Simulation summary

Formula & Symmetry & Case & Theory & Mean atomic volume [Å3/atom] & measured \\
\hline
CdZnSSe & R3m & - & DFT-PBE & 24.6 & - \\
hexagonal ZrC$_2$ & P6/mmm & - & DFT-r2SCAN & 9.8 & - \\
CuAu-ordered Ga$_{0.5}$Al$_{0.5}$As & P$\bar{4}$m2 & [001] axis strained uniaxially by -1.2% & DFT-PBEsol & 22.7 & - \\
cubic Mo$_3$Ni & Pm$\bar{3}$m & - & DFT-PBE & 14.5 & - \\
Cs2PoF6 & P-3m1 & - & DFT-HSE06 & 21.7 & - \\
galena (lead sulfide) & - & - & DFT (LDA) & 24.9 & volume 25.91 Å³/atom (150 K, diffraction) \\
tetragonal SrZnSbF & P4/nmm & - & PET-OMAD-S (machine-learned potential) & 21.1 & - \\
rhombohedral ordered In$_{0.5}$Al$_{0.5}$N & R3m & - & DFT (LDA) & 12.6 & - \\
trigonal zinc silicon nitride & P3m1 & +1% biaxial strain parallel to (10$\bar{1}$0) & DFT-PBE & 10.9 & - \\
orthorhombic Y$_3$Tl$_5$ & Cmcm & - & r2SCAN+rVV10 & 26.2 & - \\
zinc-blende Si$_{0.5}$Ge$_{0.5}$ & - & - & GFN1-xTB (tight binding) & 23.1 & - \\
orthorhombic CaAuSi & Imm2 & - & DFT-r2SCAN & 20.0 & - \\